Calculated properties

hexagonal bismuth(III) phosphate (P3121, no. 152) by DFT (r2SCAN) → elastic tensor component C11 108 GPa, elastic tensor component C12 35.2 GPa, elastic tensor component C13 29.1 GPa, elastic tensor component C33 191 GPa, elastic tensor component C44 39.5 GPa, elastic tensor component C14 -6.7 GPa
monoclinic Ag2Al3Ba2 (C2/m, no. 12) by DFT (r2SCAN) → σ_abs/V for a small spherical nanoparticle in water at λ = 400–700 nm 26 μm²/μm³, σ_abs/V for a small spherical nanoparticle in water at λ = 700–1350 nm 5.7 μm²/μm³
cubic Br6Fr2W (Fm-3m, no. 225) by hybrid DFT (HSE06) → computed band gap E_g 1.30 eV
Zr2Se (Pnnm) by Meep, on r2SCAN → wire-grid PER at 365 nm 28.3 dB, optical transmission through the wire-grid polarizer (WGP) at 365 nm 66 %
orthorhombic Ca2Ga2Si2Sr (Immm, no. 71) by DFT (r2SCAN) → average net Bader charge per Sr atom 1.33 e, average net Bader charge per Ca atom 1.37 e, average net Bader charge per Ga atom -0.62 e, average net Bader charge per Si atom -1.42 e
Hf3V8Mo (R3m) by DFT (r2SCAN) → N(E_F) 1.45 per eV per atom
monoclinic Ag3Au9Sr (C2/m, no. 12) by DFT (r2SCAN) → σ_abs/V for a small spherical nanoparticle in water at λ = 400–700 nm 30 μm²/μm³, σ_abs/V for a small spherical nanoparticle in water at λ = 700–1350 nm 3.1 μm²/μm³
BaWO4 (P21/c), at 300 K by DFT (r2SCAN) → a-axis lattice thermal conductivity 1.2 W/(m·K), lattice thermal conductivity along [010] 1.5 W/(m·K), κ_L along c 0.95 W/(m·K) [expt.: BaWO4 (I41/a): thermal conductivity = 2.32 W/(m K) (in the basal plane, at 323 K, by the laser flash method, on a single crystal), thermal conductivity = 2.26 W/(m K) (along c, at 323 K, by the laser flash method, on a single crystal)]